First-principles data

We ran r2SCAN on Cu7Ag (P4/mmm) (remark: metallic, and in good metals electrons carry most of the heat) and found that its Wiedemann–Franz estimate of κe at T = 300 K is 340 W/(m·K), its B/G is 3.05, its longitudinal wave speed cL is 4.83 km s⁻¹, its transverse wave speed cT is 2.31 km s⁻¹, its Debye velocity is 2.60 km s⁻¹, its Debye temperature TD is 336 K and its minimum lattice contribution to the thermal conductivity is 0.99 W/(m·K). We ran r2SCAN on SnMo2Ti (Ama2, no. 40) and found that its stiffness coefficient c11 is 367 GPa, its stiffness coefficient c12 is 109 GPa, its stiffness coefficient c13 is 112 GPa, its stiffness coefficient c22 is 305 GPa, its stiffness coefficient c23 is 163 GPa and its stiffness coefficient c33 is 308 GPa. We ran r2SCAN on CuLa2S4 (P21/c, no. 14) and found that its static dielectric constant ε0 is 22.6. When Zn2Ba3As2P2 (C2/m, no. 12) is calculated with r²SCAN+rVV10, the electric field gradient Vzz at Zn is 2.71 ×10²¹ V/m², the unsigned quadrupole coupling constant (QCC) of Zn is 7.99 MHz, the highest NQR transition frequency for Zn is 2.37 MHz, the electric field gradient Vzz at As is 27.3 ×10²¹ V/m² and the (Vxx − Vyy)/Vzz at the As site is 0.59. We ran HSE06 with spin–orbit coupling on holes in VTaO5 (Pnma, no. 62) and found that its Seebeck coefficient (1e+18 cm⁻³ doping, 300 K) is 689 μV/K, its Seebeck coefficient (1e+19 cm⁻³ doping, 300 K) is 490 μV/K, its Seebeck coefficient (1e+20 cm⁻³ doping, 300 K) is 293 μV/K and its Seebeck coefficient (1e+21 cm⁻³ doping, 300 K) is 104 μV/K. When γ′-Ni3Ti is calculated with optB88-vdW, the frequency of the lowest Γ-point optical mode (negative values denote imaginary frequencies) is 189.2 cm-1. When Mg2NaRbP2 (P4mm, no. 99) is calculated with BEEF-vdW, the volume per atom is 25.8 Å³/atom. We ran PBEsol on the (001) surface of Pd4Ni (I4/mmm) (9.3 Å film) (remark: doubtful: two programs disagree under PBEsol) and found that its DOS near EF (about ±0.2 eV) is 1.600 states/eV per atom and its maximum site-projected spin moment is 0.899 Bohr magnetons. We ran r²SCAN+U on PaCrCd4O8 (R3m, no. 160) and found that its me* (DOS) is 0.43 m_0, its Nc at 300 K is 7e+18 per cm³, its energy separation to the next conduction band of the same spin is 0.48 eV, its effective mass of holes is 17 m_0, its hole density-of-states effective mass is 18 m_0 and its 300 K effective density of valence-band states NV is 1.9e+21 per cm³. We ran r2SCAN on InPt4Eu(100) surface (F-43m, no. 216) (top layer a half layer of In, then 2 Pt) and found that its isotropic surface stress f (tensile positive) is 1.3 N/m. When LaRbSe4 (P4/nbm, no. 125) is calculated with r2SCAN, the Eg (r2SCAN, no SOC) is 1.15 eV. We ran r²SCAN+rVV10 on theta-CuAl2 and found that its DOS near EF (about ±0.2 eV) is 0.318 states/eV per atom. When WCu3O5 (Pma2, no. 28) is calculated with r²SCAN+U, the crystallographic density Dx is 6.14 g/cc, the energy relative to the most stable decomposition products is 74 meV per atom and the DOS at the Fermi level is 0.03 per eV per atom. We ran r²SCAN+rVV10 on KBa2LaS4 (P2/m) and found that its ΔE_hull is 63 meV per atom, its cohesive energy of the solid is 5.00 eV/atom and its crystallographic density Dx is 4.00 g/cc. When V4O9 (Pnma, no. 62) (+0.5% uniaxial deformation along [010]) is calculated with r2SCAN, the unit-cell edge length a is 17.43 Å, the b is 3.639 Å, the length of lattice vector c is 9.479 Å, the crystallographic density Dx is 3.842 g/cc, the average nearest-neighbour interatomic distance is 1.737 Å and the min. O–1NN distance is 1.642 Å. As measured, V4O9 (Pnma) has a = 17.926, b = 3.631, c = 9.396 Å (diffraction, on the paper's own axes). As measured, unstrained V4O9 (orthorhombic, Pnma) has a density of 3.77 g/cm³ (X-ray density). When the (001) surface of YNiIn2 (Cmcm) (10.9 Å film) is calculated with LDA, the DOS near EF (about ±0.2 eV) is 0.805 states/eV per atom. We ran HSE12s on HfZr4SiN2 (P-6m2, no. 187) (-1.2% isotropic strain within the (0001) plane) and found that its computed energy band gap is 0.00 eV. We ran r²SCAN+U on Y2NiPdO6 (P21/c) (at 600 K) and found that its ω at 50% κph accumulation (100 nm grains) is 80 cm-1 and its ω at 90% κph accumulation (100 nm grains) is 262 cm-1. We ran r2SCAN on Sn5Zn2Sr5 (C2/m, no. 12) and found that its DOS at the Fermi level is 0.36 per eV per atom. When HfMnCuS4 (Imma, no. 74) (600 K) is calculated with r2SCAN, the median free path ℓ of the phonons that carry heat is 38 nm, the median group velocity of heat-carrying phonons is 2.5 km s⁻¹ and the median lifetime of the phonons responsible for heat conduction is 12 ps. When KNO3 phase IV (Pnma) is calculated with r2SCAN, the pressure coefficient of the band gap dE_g/dP is -16.9 meV/GPa, the computed dE_g/d ln V is 0.37 eV, the computed direct band gap deformation potential ∂Eg,dir/∂ln V is 0.36 eV and the incompressibility K is 22.1 GPa. We ran r2SCAN on Ru2Si deposited on Si(111) and found that its interface energy per unit area is 0.33 J m⁻². We ran r2SCAN on Al12CoMn (Amm2, no. 38) and found that its DOS at the Fermi level is 0.26 per eV per atom. When CdZn3Se3Te (Cm) (+3% uniaxial strain along [001], other dimensions held) is calculated with MN12-SX, the computed lowest direct bandgap is 1.111 eV. We ran r2SCAN on AlSc4AgSe8 (P-42m, no. 111) and found that its frequency of the lowest Γ-point optical mode (negative values denote imaginary frequencies) is 28.21 cm-1. When Cu3Ba2O4F2 (I4/mmm, no. 139) is calculated with r2SCAN, the modulus of rigidity is 27.9 GPa, the Young modulus is 73.7 GPa, the Poisson coefficient is 0.32, the crystallographic density Dx is 5.84 g/cc, the incompressibility K is 41.0 GPa and the universal anisotropy factor AU is 7.9. When Ca6AsP2N (P21/c, no. 14) is calculated with r2SCAN, the average Bader charge of Ca is 1.40 e, the average Bader charge of As is -2.06 e, the average Bader charge of P is -2.13 e and the average Bader charge of N is -2.10 e. We ran r2SCAN on Ca6Mg3Al (P21/m) and found that its modulus of rigidity is 11.8 GPa, its Young modulus is 30.4 GPa, its Poisson coefficient is 0.29, its crystallographic density Dx is 1.76 g/cc, its incompressibility K is 23.9 GPa and its universal anisotropy factor AU is 2.2. When ordered KSe0.5S0.5 (P63mc, no. 186) (+4.5% isotropic strain within the (0001) plane) is calculated with WC, the computed lowest direct bandgap is 1.259 eV. When Cd2MgS3 (P3m1, no. 156) (-2% isotropic strain within the (0001) plane) is calculated with r2SCAN, the frequency of the lowest Γ-point optical mode (negative values denote imaginary frequencies) is 26.69 cm-1, the average high-frequency dielectric constant is 4.812 and the orientationally averaged refractive index in the long-wavelength limit is 2.194. We ran PET-MAD-S 1.6+D3(BJ) (machine-learned potential) on beta-gallium(II) sulfide ([1-100]–[0001] shear strain: +1.2%) and found that its E_strained − E_unstrained is 0.078 meV per atom and its shear stress component is 0.095 GPa. When NiMgBi2O6 (P21/c, no. 14) is calculated with r²SCAN+U, the slope of ln(magnetic moment) vs. ln(volume) is 0.72 and the incompressibility K is 118 GPa.